Computed values

* Co4Zr3Ge2Si2 (Immm): DFT-r2SCAN volume 14.5 A^3/atom
* IrN2 (P21/c), +0.5% uniaxial strain along [010]: DFT-PBEsol volume 9.1 A^3/atom
* IrCo6 (P63/m): DFT-r2SCAN volume 11.3 A^3/atom
* YLaO2 (R-3m), at 4.5 GPa: DFT-r2SCAN volume 20.0 A^3/atom
* RhBi2AgO6 (R3): DFT-r2SCAN volume 14.1 A^3/atom
* chalcopyrite CuInSe2 (I-42d): DFT-HSE06 volume 24.9 A^3/atom; vs experiment: volume 24.26 Å³/atom (diffraction)
* PuMnNaBr6 (P-31c): r2SCAN+U+rVV10 volume 30.7 A^3/atom
* ZnAu2PdY4 (R-3m): vdW-DF-cx volume 21.7 A^3/atom